PET-OMAD-S (machine-learned potential) gives Cs2TiCl6 (Fm-3m) (+1.6% biaxial strain in the (001) plane) a volume of 29.8 Å³ per atom. In experiments on unstrained Cs2TiCl6 (Fm-3m), the volume is 29.64 Å³/atom (diffraction). vdW-DF-cx gives HfSiC2 (P-4m2) a lowest optical phonon at the zone centre (negative if imaginary) of 212.6 cm⁻¹. rVV10 gives a sheet of Sb6SSe4Te4 (Cm) (1 layer) a cleavage energy of 0.42 J/m². GGA-PBEsol predicts that Ca₃BN₃ (P4/mmm, No. 123) (-2.4% biaxial strain in the (001) plane) has a bulk modulus of 101 GPa. HSE gives SrCa₂MoO₆ (R3, No. 146) a calculated least direct gap of 4.08 eV. PBEsol+DMFT at 600 K, paramagnetic gives rhombohedral FeF3 (R-3c) (double counting: following, kelvin: 600) a paramagnet's gap by DMFT of 5.6 eV, a paramagnet's largest lasting local moment along one axis by DMFT of 4.8 μB and a largest instantaneous local moment along one axis by DMFT of 4.82 μB. r²SCAN predicts that LaZrAs (I4/mmm, No. 139) (remark: the magnetic order is undecided) has a largest atomic moment of 0.22 μB, a magnetisation of 0.00 T, a size of the spin polarisation at Fermi level of 0.0 % and a lead of parallel spins over the best other order of -3 meV per magnetic atom. r2SCAN+rVV10 predicts that KSn3SbTe5 (R3m) has a formation energy of -0.42 eV per atom. PBEsol+DMFT at 600 K with a fixed double counting gives KFeNiAs₂ (I4̄m2, No. 119) (double counting: fixed, kelvin: 600) a magnetic ions' share of the states at the poorer edge of the gap by DMFT, taken as 0 if there is no gap or a wide band sets it of 0.0 %. r²SCAN predicts that NaSn2 (P6/mmm) has a bulk modulus of 39 GPa. PBEsol on HSE06 bands + SOC gives InAlN₂ (P3m1, No. 156) (-1.6% biaxial strain in the (0001) plane) an electron mobility at 300 K (mean over directions) of 850.1 cm²/(V s), an electron mobility at 300 K (in the strained plane, on average) of 769.1 cm²/(V s), an electron mobility at 300 K (normal to the strained plane) of 1012 cm²/(V s), a hole mobility at 300 K (mean over directions) of 32.84 cm²/(V s), a hole mobility at 300 K (in the strained plane, on average) of 42.34 cm²/(V s) and a hole mobility at 300 K (normal to the strained plane) of 13.83 cm²/(V s). PBE+D3(BJ) predicts that LiCu2 (P6/mmm) has a density of states within about 0.2 eV of the Fermi level of 0.276 states/eV per atom and a mean Fermi velocity of 9.986 10⁵ m/s. r2SCAN+rVV10 predicts that ScBr2F (Immm) has a magnetic moment of 0.00 μB per atom. r2SCAN+U gives CuCrF₅ (P1̄, No. 2) a formation energy of -2.50 eV per atom. r2SCAN+rVV10 predicts that a two-dimensional structure of α-germanium selenide (Pnma, No. 62) (3 layers) (remark: doubtful) has a cleavage energy of 0.47 J/m². r²SCAN predicts that PrCoSb₂ (P4/nmm, No. 129) (remark: 4f moments left out) has a largest atomic moment of 1.44 μB, a magnetisation of 0.00 T, a size of the spin polarisation at Fermi level of 0.0 % and a lead of parallel spins over the best other order of -15 meV per magnetic atom.